* Ru2GeSi [P4/mmm]: DFT-PBE average Fermi velocity 8.346 10⁵ m/s
* rock-salt TiC [Fm-3m], -0.8% biaxial strain in the (001) plane: GFN1-xTB (tight binding) E_strain 1.970 meV atom⁻¹, mean in-plane stress σ∥ (positive = tensile) -4.171 GPa
* GeTe (germanium monotelluride) [P2₁3, no. 198]: HSEsol volume per atom 26.0 Å³/atom; vs experiment: GeTe (Fm-3m): volume 27.27 Å³/atom (diffraction)
* Cs1 I4 Mo1 [C2/m, no. 12]: r²SCAN+rVV10 mass density 4.77 g/cc, cohesive energy Ec 2.90 eV/atom